Computed values

* NbPd (P4/nmm, #129): MS-PBEl volume 16.4 Å³ per atom
* (Y$_x$Ca$_{1-x}$)$_2$Ru$_2$O$_7$ (x = 0.25) (Fd$\bar{3}$m, #227), statistically disordered mixed crystal: r2SCAN volume 12.0 Å³ per atom
* Ga$_2$AlPS$_3$ (Cm, #8): r2SCAN volume 21.5 Å³ per atom
* AuCrS2 (R-3m, #166): r2SCAN volume 19.3 Å³ per atom [experiment: AuCrS2 (R3m): volume 18.78 Å³/atom (diffraction)]
* CoN (P6$_3$mc, #186): PBEsol volume 9.3 Å³ per atom
* Fe$_3$CoGa (Cm, #8): r2SCAN volume 12.0 Å³ per atom
* AgBi$_3$As$_2$Te$_2$ (P$\bar{4}$m2, #115): r2SCAN volume 36.4 Å³ per atom
* Ga$_2$AsSb (P3m1, #156): r2SCAN volume 25.8 Å³ per atom
* L12 TiZn3 (Pm-3m): r2SCAN volume 14.6 Å³ per atom [experiment: volume 15.20 Å³/atom (diffraction)]
* Pa$_2$O$_2$Se (P$\bar{3}$m1, #164): r2SCAN volume 17.9 Å³ per atom
* Pd2AgSb2 (C2/m): r2SCAN volume 20.4 Å³ per atom
* C$_{10}$H$_8$Cl$_2$MnN$_2$ (Pban, #50): r2SCAN+rVV10 volume 10.9 Å³ per atom [experiment: volume 11.13 Å³/atom (150 K, diffraction)]
* HfGe (Fm-3m): r2SCAN+SOC volume 19.8 Å³ per atom
* ScRuCuAl (Pmmm, #47): r2SCAN volume 14.7 Å³ per atom
* Ti$_3$SiO (Pm$\bar{3}$m, #221): AM05 volume 13.0 Å³ per atom
* La$_2$S$_2$Te (I4/mmm, #139): r2SCAN volume 30.6 Å³ per atom
* CaCuCmO3Cl (P4/nmm): r2SCAN+U volume 14.7 Å³ per atom
* ReCo$_2$ (Fd$\bar{3}$m, #227): r2SCAN volume 11.8 Å³ per atom
* Ba$_2$CaAs$_2$ (P2$_1$/c, #14): r2SCAN+rVV10 volume 35.2 Å³ per atom
* NaMoTl$_2$F$_6$ (Fm$\bar{3}$m, #225), under biaxial strain of +1% in the (111) plane: PET-OMat-S (machine-learned potential) volume 17.3 Å³ per atom [experiment: unstrained NaMoTl2F6 (Fm-3m): volume 16.17 Å³/atom (diffraction)]
* KSr2OsO5 (Immm): r2SCAN volume 15.2 Å³ per atom
* CrFe2Pt (I-4m2): SevenNet-l3i5 (machine-learned potential) volume 12.7 Å³ per atom
* Ba$_2$LaReO$_6$ (I4/m, #87): r2SCAN volume 15.8 Å³ per atom
* CuMgPu2O8 (Cmmm): r2SCAN+U volume 12.1 Å³ per atom
* Ca2Au2GaAl3 (Cm): r2SCAN volume 19.9 Å³ per atom
* Ru3CdSiGe (I4/mmm, #139): BEEF-vdW volume 14.7 Å³ per atom
* Sr2PdPtBi4 (Amm2): r2SCAN+rVV10 volume 29.3 Å³ per atom
* Mg2CdTeSe2 (Cmc21): r2SCAN volume 29.1 Å³ per atom
* BaAg$_2$GaSe$_4$ (I$\bar{4}$2m, #121): MS0 volume 26.2 Å³ per atom
* PtZn (P4/nmm, #129): PBEsol volume 14.3 Å³ per atom [experiment: PtZn (P4/mmm): volume 14.40 Å³/atom (diffraction)]
* Y$_2$MgGeC (P4/mmm, #123): r2SCAN volume 20.2 Å³ per atom
* Sr$_2$N$_2$Cl (C2/c, #15), under biaxial strain of -1% in the (001) plane: r2SCAN+rVV10 volume 19.3 Å³ per atom